Within PBE, MgGeN2 in R3m (remark: without LO-TO splitting) is found to have an ω_max(Γ) of 797 cm^-1.
gamma-TiH in P4₂/mmc, No. 131 (element: Ti) was studied in PET-MAD, harmonic (on a structure that the potential relaxed and DFT didn't), where its frequency of the softest zone-centre optic mode with a machine-learning interatomic potential (negative when imaginary) equals 240 cm^-1, its MLIP highest zone-center phonon frequency without the non-analytical correction equals 1545 cm^-1, its lowest phonon frequency at cell-doubling wavevectors from a machine-learning potential (negative if imaginary) equals 143 cm^-1, its most negative phonon frequency (MLIP, 0 if no imaginary modes) equals 0 cm^-1, its highest phonon frequency from a machine-learned interatomic potential equals 1546 cm^-1 and its MLIP-predicted mean phonon wavenumber equals 785 cm^-1.
AlN in Fm-3m was studied in PBE, where its theoretical minimum vertical band gap equals 5.432 eV. Measurements on AlN (F-43m) find a smallest direct gap of 5.93 eV (film, spectroscopic ellipsometry).
Within SevenNet-l3i5 (machine-learned potential), the (010) face of SnGeSb₂Te₅ in Cm, No. 8 (film thickness 9.1 Å) is found to have a surface energy per unit area of 0.13 J/m2.
Within RPBE, CeOs₃B₂ in P6/mmm, No. 191 (compare: mixture) is found to have a RPBE equilibrium volume of 13.77 Å³/atom and an E_form (GGA-RPBE) of -0.364 eV per atom.
A two-dimensional structure of InGaSSe in R3m, No. 160 (thickness of 2 layers) was studied in PET-OMat-S+D3(BJ) (machine-learned potential), where its energy of cleavage equals 0.30 J/m2.
Within r2SCAN+U+rVV10, Ni(OH)3 in R3c is found to have a max. atomic moment of 1.14 μ_B, a net magnetization of 0.24 T and an unsigned degree of spin polarisation at E_F of 100 %.
Within r2SCAN+U, V₇O₈ in Amm2, No. 38 is found to have a ρ of 5.17 g/cm³.
delafossite CuRhO₂ (under biaxial strain of +1.6% in the (0001) plane) was studied in r2SCAN, where its volume equals 12.0 Å³/atom. When unstrained CuRhO2 (R-3m) is measured, the volume is 11.71 Å³/atom (diffraction).
Within HSE06 with charge correction, and PBE+U band edges corrected to HSE06, As in Al2Ga34N36 is found to have a trap energy measured from the top of the valence band of 0.6365 eV and an optical emission energy E_em of 2.45 eV.
Within PBE, Pd₂VGa in I4/mmm, No. 139 is found to have a ρ of 9.33 g/cm³, a ΔE vs. competing phases of 91 meV/atom, an atomization energy per atom of 4.24 eV per atom and a total DOS at the Fermi energy of 1.01 per eV per atom.
Within MACE-MPA-0 (machine-learned potential), Ti₂IrAl in P4/mmm, No. 123 (remark: doubtful: it relaxed to a cell whose proportions differ from the given one's by over 8%; without LO-TO splitting) is found to have an ω_max(Γ) of 289 cm^-1.
Within HSE06@PBE, AlBN₂ in R3m, No. 160 is found to have a theoretical E_gap of 4.46 eV.
Within r2SCAN, PtAu7In2 in Amm2 is found to have a formation energy from the elements of -0.14 eV per atom.
Within PET-OMAD-S (machine-learned potential), CaF2-type NiSi₂ is found to have a bulk modulus B of 156 GPa.
CsCrF₄ in P6̄2m, No. 189 was studied in r2SCAN+U, by a search for non-collinear orders, where its net moment μ_net with unconstrained spin directions equals 0.00 μB per formula unit.
PbBi₂O₃(TeO₃) in Cmc2₁, No. 36 was studied in r2SCAN, where its formation energy from the elements equals -1.25 eV per atom.
CdZnTe2 in P3m1 (+1% biaxial strain in the (0001) plane) was studied in bond-order (force field), where its volume equals 31.1 Å³/atom.
NaMnO₂ in Pnma, No. 62 was studied in r2SCAN+U, where its max. atomic moment equals 3.29 μ_B, its net magnetization equals 0.00 T and its energy by which FM order is favored over the best competing order equals -46 meV per magnetic atom. As measured, NaMnO2 (C2/m) has an ordered moment of 2.92 μB (for Mn).
Within HSE06, CsNbF₆ in Fm3̄m, No. 225 is found to have a theoretical E_g (direct) of 7.92 eV and a ρ of 2.35 g/cm³.
Within PBEsol, NbVRuC in P6̄m2, No. 187 is found to have a density of states N(E) averaged over approximately E_F ± 0.2 eV of 0.706 states/eV per atom, a Hill-averaged shear modulus G_H of 78.96 GPa, a VRH-averaged elastic modulus E of 215.3 GPa, an elastic tensor component C11 of 400.0 GPa, an elastic tensor component C12 of 202.0 GPa and an elastic tensor component C13 of 170.5 GPa.
K₂SiO₃ in Cmcm, No. 63 was studied in r2SCAN+rVV10, where its volume equals 16.2 Å³/atom. As measured, K2SiO3 (P21/c) has a volume of 16.80 Å³/atom (diffraction).
Cs2Au2Br3Cl3 in Fmm2 was studied in PBE, where its cell length a equals 11.04 Å, its b-axis lattice constant equals 11.69 Å, its c lattice constant equals 10.91 Å, its ρ equals 4.744 g/cm³, its ⟨d_NN⟩ equals 2.708 Å and its minimum distance between any two atoms equals 2.344 Å.
TaVN in P3m1, No. 156 was studied in r2SCAN, where its formation energy from the elements equals -0.94 eV per atom.
TlPt₃O₄ in Fm3̄m, No. 225 was studied in HSE06, where its theoretical E_gap equals 2.39 eV.
Within AM05, hexagonal LiO (under biaxial strain of -3% in the (112̄0) plane) is found to have a total energy per atom referenced to zero strain of 8.520 meV/atom and a mean in-plane normal stress in the tension-positive convention of -5.720 GPa.
SrCu in P6₃/mmc, No. 194 was studied in r2SCAN, where its formation energy from the elements equals -0.08 eV per atom.
TlBiF₄ in Immm, No. 71 was studied in HSE06, where its theoretical E_g (direct) equals 4.79 eV.
Li₈Y in I4/mmm, No. 139 was studied in r2SCAN, where its theoretical E_gap equals 0.00 eV.
Within PBE, NiWNb₂Mo₄ in P4/mmm, No. 123 is found to have a theoretical E_gap of 0.00 eV.
CsSrP in P4/nmm, No. 129 was studied in r2SCAN+rVV10, where its ρ equals 3.65 g/cm³, its ΔE vs. competing phases equals -58 meV/atom and its atomization energy per atom equals 3.02 eV per atom.
SrCdAsH in P4/nmm, No. 129 was studied in r2SCAN, where its net spin moment equals 0.00 μB per atom.